SiO2 (β-cristobalite, Fd-3m, Z = 8, 1573 K) by measurement -> cell volume 365.1 Å³
UW4C4 (P4/m, Z = 2) by measurement -> cell volume 217.4 Å³
Cs2AgSbCl6 (Fm-3m, Z = 4, powder X-ray diffraction) by measurement -> cell volume 1225 Å³
LaSi2Ru3 (P63/m, Z = 2, diffraction) by measurement -> cell volume 198.7 Å³
CeSi2Ni2 (I4/mmm, Z = 2, diffraction) by measurement -> cell volume 156 Å³
Nb3AgO8 (Ibam, 48 atoms per cell, diffraction) by measurement -> cell volume 535.9 Å³
RbTlO2 (CsCl2I type, R-3m, hexagonal axes, 12 atoms per cell) by measurement -> cell volume 198.2 Å³
NaScGe2O6 (C2/c, Z = 4, 293 K, diffraction) by measurement -> cell volume 495.3 Å³
NbO (NbO type, Pm-3m, 6 atoms per cell, 300 K) by measurement -> cell volume 74.63 Å³
CdCr2S4 (cubic spinel, Fd-3m, 56 atoms per cell, 300 K, X-ray diffraction) by measurement -> cell volume 1076 Å³
Cr23C6 (complex fcc, Fm-3m, 116 atoms per cell) by measurement -> cell volume 1211 Å³
FeSi2 (γ, cubic CaF2 type, Fm-3m, Z = 4, metastable phase) by measurement -> cell volume 160.1 Å³
NdB6 (D2_1 (CaB6 type), Pm-3m, Z = 1) by measurement -> cell volume 68.92 Å³
HfSiPt (Pnma, 12 atoms per cell, diffraction) by measurement -> cell volume 190.9 Å³
Co (α, fcc, Fm-3m, 4 atoms per cell, phase not stable at room temperature, measurement temperature unclear) by measurement -> cell volume 44.66 Å³
NaNbSe2 (P63/mmc, 8 atoms per cell, diffraction) by measurement -> cell volume 160.8 Å³
Fe2P (P-62m, 9 atoms per cell, 295 K, diffraction) by measurement -> cell volume 103.1 Å³
H10C6SO2 (Pnma, Z = 4, 291 K, diffraction) by measurement -> cell volume 735.7 Å³
C2H5N4Cl (P21/c, Z = 4, 293 K, diffraction) by measurement -> cell volume 550.9 Å³
LiMg0.5Ti1.5O4 (alloy, spinel, P4332, 56 atoms per cell, superstructure) by measurement -> cell volume 586.4 Å³
ZnIn2S4 ((III)a layered polytype, R3m, hexagonal axes, Z = 3, 300 K) by measurement -> cell volume 475.2 Å³
H3C2N (P212121, Z = 8, 120 K, diffraction) by measurement -> cell volume 474.7 Å³
Cs3Mg2Cl7 (I4/mmm, Z = 2, diffraction) by measurement -> cell volume 670.7 Å³
SrTl (Pm-3m, 2 atoms per cell, diffraction) by measurement -> cell volume 65.55 Å³
YCrO3 (Pnma, 20 atoms per cell, 290 K, joint Rietveld refinement of X-ray and neutron powder diffraction) by measurement -> cell volume 218.1 Å³
Bi2Te2S (tetradymite, R-3m, hexagonal axes, Z = 3) by measurement -> cell volume 460.3 Å³
CO2 (cubic, molecular centres on fcc lattice, Pa-3, 12 atoms per cell) by measurement -> cell volume 171.9 Å³
Sr19In8N7 (cubic, Fm-3m, 136 atoms per cell, powder) by measurement -> cell volume 3804 Å³
Bi (α, rhombohedral, R-3m, 6 atoms per cell, hexagonal axes) by measurement -> cell volume 212.6 Å³
LaPtSi (I41md, Z = 4, powder XRD) by measurement -> cell volume 261.9 Å³
Ir3Ge7 (Ir3Sn7 type, Im-3m, Z = 4) by measurement -> cell volume 670.4 Å³
Tm4Os7Ge6 (U4Re7Si6 type, Im-3m, Z = 2) by measurement -> cell volume 566.8 Å³